PET-OMAD-S (machine-learned potential) run on Ge5C (space group I-4m2, No. 119) finished: lowest Γ-point phonon frequency excluding acoustic modes (imaginary reported as negative) = 68.45 1/cm, average linear thermal expansion coefficient at 300 K = 5.812 ×10⁻⁶ K⁻¹, overall Grueneisen parameter (T = 300 K) = 0.780, constant-pressure heat capacity at 300 K = 132.06 J/(mol K), S(298.15 K) = 170.70 J/(mol K)
r2SCAN, quasi-harmonic to first order, at constant pressure, with the electrons' part, if any run on Na2Sr2PbO5 (space group P-1, No. 2) finished: heat capacity at constant pressure at 300 K (r2SCAN) = 221 J/(mol K)
PBEsol run on TaMo (space group Pm-3m, No. 221) finished: average linear thermal expansion coefficient at 300 K = 5.596 ×10⁻⁶ K⁻¹, overall Grueneisen parameter (T = 300 K) = 1.715, constant-pressure heat capacity at 300 K = 48.26 J/(mol K), S(298.15 K) = 64.24 J/(mol K)
PBEsol run on InPS4 (space group I-4, No. 82) finished: lowest Γ-point phonon frequency excluding acoustic modes (imaginary reported as negative) = 80.62 1/cm, average linear thermal expansion coefficient at 300 K = 15.16 ×10⁻⁶ K⁻¹, overall Grueneisen parameter (T = 300 K) = 0.623, constant-pressure heat capacity at 300 K = 130.26 J/(mol K), S(298.15 K) = 177.78 J/(mol K)
r2SCAN, harmonic, at constant volume run on La3Ge2Cl (space group Immm, No. 71) finished: C_v (r2SCAN, harmonic, T = 298 K) = 145.2 J/(mol K)
PBEsol run on Sc2AgRh (space group P4/mmm) finished: average linear thermal expansion coefficient at 300 K = 12.54 ×10⁻⁶ K⁻¹, overall Grueneisen parameter (T = 300 K) = 1.992, constant-pressure heat capacity at 300 K = 99.16 J/(mol K), S(298.15 K) = 149.68 J/(mol K)
r2SCAN, harmonic run on TaNiGe (space group Pnma), element: Ge finished: upper-to-lower edge frequency ratio of the lowest phonon band gap (r2SCAN, 1 if no gap) = 1.05, phonon zero-point energy computed with the r2SCAN functional = 34.0 meV per atom, lattice vibrational entropy (r2SCAN, T = 298 K) = 94.8 J/(mol K), mean vibration frequency of germanium atoms with the r²SCAN meta-GGA = 222 1/cm, Ge-sublattice mean force constant at the r2SCAN level = 236 N/m, r2SCAN rms vibrational amplitude of Ge per Cartesian direction at 0 K = 0.0361 Å
a learned potential, harmonic, on a structure that the potential relaxed and DFT didn't run on SCl4 (space group I-43m, No. 217) finished: edge ratio ν_high/ν_low of the lowest-lying vibrational band gap predicted by an ML potential (1 for a gapless spectrum) = 1.16, ZPE (MLIP) = 36.2 meV per atom, vibrational contribution to the entropy at T = 298 K (ML potential) = 171.0 J/(mol K)
PBEsol, harmonic run on NaLi2S (space group P-3m1, No. 164), element: Na, at: M finished: PBEsol first phonon gap edge ratio (upper/lower, 1 if gapless) = 1, harmonic ZPVE at the GGA-PBEsol level = 43.7 meV per atom, vibrational entropy at 298 K (PBEsol) = 114.8 J/(mol K), PBEsol minimum phonon frequency at M (imaginary frequencies shown as negative) = 55 1/cm, normalized first moment of the Na partial phonon DOS (PBEsol) = 82 1/cm, PBEsol ⟨F⟩ of Na = 10 N/m
r2SCAN, harmonic run on SrCaSi (space group Pnma, No. 62) finished: lattice vibrational entropy (r2SCAN, T = 298 K) = 107.7 J/(mol K), r2SCAN minimum phonon frequency ω_min over cell-doubling modes (< 0 if imaginary) = 50 1/cm, r2SCAN frequency of the highest-lying Γ phonon before the LO-TO correction = 245 1/cm, first moment of the normalized r2SCAN phonon density of states = 152 1/cm, phonon zero-point energy computed with the r2SCAN functional = 28.2 meV per atom, phonon ω_min (r2SCAN, negative if imaginary, else 0) = 0 1/cm
PBEsol run on InI (space group Cmcm, No. 63), 3 GPa finished: lowest Γ-point phonon frequency excluding acoustic modes (imaginary reported as negative) = 28.72 1/cm, average linear thermal expansion coefficient at 300 K = 21.83 ×10⁻⁶ K⁻¹, overall Grueneisen parameter (T = 300 K) = 1.847, constant-pressure heat capacity at 300 K = 51.14 J/(mol K), S(298.15 K) = 106.98 J/(mol K); vs observed: InI (Cmcm) at ambient pressure: linear thermal expansion coefficient = 17 10⁻⁶/K (along a, 295 K, room-temperature value quoted from Sidorov et al.), heat capacity = 12.394 cal/(mol K) (298 K), standard entropy = 130 J/(mol K) (298 K)
PBEsol, harmonic run on CaHfO3 (space group R3c) finished: PBEsol first phonon gap edge ratio (upper/lower, 1 if gapless) = 1.1, harmonic ZPVE at the GGA-PBEsol level = 59.6 meV per atom, vibrational entropy at 298 K (PBEsol) = 105.5 J/(mol K); vs observed: CaHfO3 (Pnma): standard entropy = 100.5 J/(mol K) (298 K)
a learned potential, harmonic, on a structure that the potential relaxed and DFT didn't run on W2Te3O15 (space group R-3c), element: Te finished: edge ratio ν_high/ν_low of the lowest-lying vibrational band gap predicted by an ML potential (1 for a gapless spectrum) = 1.18, ZPE (MLIP) = 78.6 meV per atom, vibrational contribution to the entropy at T = 298 K (ML potential) = 326 J/(mol K), Te-projected average phonon frequency ⟨ω⟩ (ML potential) = 264 1/cm, rms displacement of Te along one axis at 298 K from a machine-learned potential = 0.051 Å
PBEsol run on rock-salt CaS (space group Fm-3m) finished: average linear thermal expansion coefficient at 300 K = 13.49 ×10⁻⁶ K⁻¹, overall Grueneisen parameter (T = 300 K) = 1.463, constant-pressure heat capacity at 300 K = 46.80 J/(mol K), S(298.15 K) = 55.82 J/(mol K); vs observed: linear thermal expansion coefficient = 14.7 10⁻⁶/K (273 to 1123 K), heat capacity = 47.4 J/(mol K) (300 K), standard entropy = 13.5 cal/(mol K) (crystalline solid, 298.15 K, low-temperature calorimetry)
r2SCAN, harmonic, at constant volume run on LaPtGe (space group P-6m2) finished: C_v (r2SCAN, harmonic, T = 298 K) = 72.9 J/(mol K)
PET-OMAD-S (machine-learned potential) run on wurtzite BeTe (space group P63mc) finished: lowest Γ-point phonon frequency excluding acoustic modes (imaginary reported as negative) = 67.16 1/cm, average linear thermal expansion coefficient at 300 K = 6.254 ×10⁻⁶ K⁻¹, in-plane (⊥ c) coefficient of linear thermal expansion at 300 K = 6.687 ×10⁻⁶ K⁻¹, CTE ∥ c at 300 K = 5.389 ×10⁻⁶ K⁻¹, overall Grueneisen parameter (T = 300 K) = 0.719, constant-pressure heat capacity at 300 K = 41.26 J/(mol K); vs observed: BeTe (F-43m): linear thermal expansion coefficient = 7.66 10⁻⁶/K (300 K, handbook value); BeTe (zinc blende, F-43m): linear thermal expansion coefficient = 7.66 10⁻⁶/K (300 K)
PET-OMAD-S (machine-learned potential) run on Ag3Sn (space group Pm-3m, No. 221) finished: lowest Γ-point phonon frequency excluding acoustic modes (imaginary reported as negative) = 92.49 1/cm, average linear thermal expansion coefficient at 300 K = 17.82 ×10⁻⁶ K⁻¹, overall Grueneisen parameter (T = 300 K) = 2.611, constant-pressure heat capacity at 300 K = 101.92 J/(mol K), S(298.15 K) = 186.96 J/(mol K); vs observed: Ag3Sn (Pmmn): linear thermal expansion coefficient = 22.2 10⁻⁶/K (289 to 509 K), standard entropy = 187.5 J/(mol K) (298.15 K, solid-state EMF at 327-427 K)
PBEsol, harmonic run on TaOsSb (space group F-43m, No. 216), element: Sb finished: PBEsol first phonon gap edge ratio (upper/lower, 1 if gapless) = 1, harmonic ZPVE at the GGA-PBEsol level = 29.3 meV per atom, vibrational entropy at 298 K (PBEsol) = 101.7 J/(mol K), normalized first moment of the Sb partial phonon DOS (PBEsol) = 169 1/cm, PBEsol ⟨F⟩ of Sb = 222 N/m, PBEsol rms displacement of Sb along one axis at 0 K = 0.0305 Å
PBEsol run on rock-salt SrSe (space group Fm-3m, No. 225) finished: average linear thermal expansion coefficient at 300 K = 14.39 ×10⁻⁶ K⁻¹, overall Grueneisen parameter (T = 300 K) = 1.455, constant-pressure heat capacity at 300 K = 49.40 J/(mol K), S(298.15 K) = 81.18 J/(mol K)
a learned potential, harmonic, at constant volume, on a structure that the potential relaxed and DFT didn't run on TiFe6Si (space group P4/mmm, No. 123) finished: MLIP harmonic C_V(298 K) = 179.2 J/(mol K)
PET-OMAD-S (machine-learned potential) run on AlB2-type ZrB2 finished: average linear thermal expansion coefficient at 300 K = 6.002 ×10⁻⁶ K⁻¹, overall Grueneisen parameter (T = 300 K) = 1.448, constant-pressure heat capacity at 300 K = 50.22 J/(mol K), S(298.15 K) = 38.19 J/(mol K); vs observed: linear thermal expansion coefficient = 6.8 10⁻⁶/K (coating material), heat capacity = 48.2 J/(mol K) (C32, 298 K), standard entropy = 35.9 J/(mol K) (298 K)
PBEsol run on La4PTe3 (space group Pm-3m, No. 221) finished: average linear thermal expansion coefficient at 300 K = 12.14 ×10⁻⁶ K⁻¹, overall Grueneisen parameter (T = 300 K) = 1.843, constant-pressure heat capacity at 300 K = 200.88 J/(mol K), S(298.15 K) = 339.60 J/(mol K)
PBEsol run on cubic antiperovskite Sr3NBi finished: lowest Γ-point phonon frequency excluding acoustic modes (imaginary reported as negative) = 68.93 1/cm, average linear thermal expansion coefficient at 300 K = 13.47 ×10⁻⁶ K⁻¹, overall Grueneisen parameter (T = 300 K) = 1.365, constant-pressure heat capacity at 300 K = 120.20 J/(mol K), S(298.15 K) = 202.65 J/(mol K)
PET-OMAD-S (machine-learned potential) run on palladinite (PdO), 15 GPa finished: lowest Γ-point phonon frequency excluding acoustic modes (imaginary reported as negative) = 165.3 1/cm, average linear thermal expansion coefficient at 300 K = 4.463 ×10⁻⁶ K⁻¹, in-plane (⊥ c) coefficient of linear thermal expansion at 300 K = 7.411 ×10⁻⁶ K⁻¹, CTE ∥ c at 300 K = -1.433 ×10⁻⁶ K⁻¹, overall Grueneisen parameter (T = 300 K) = 1.024, constant-pressure heat capacity at 300 K = 37.08 J/(mol K); vs observed: PdO (P42/mmc) at ambient pressure: heat capacity = 31.4 J/(mol K) (298 K); PdO (tetragonal, P42/mmc) at ambient pressure: linear thermal expansion coefficient = 6.7 10⁻⁶/K (along a, 293 to 1023 K), linear thermal expansion coefficient = 7.7 10⁻⁶/K (along c, 293 to 1023 K)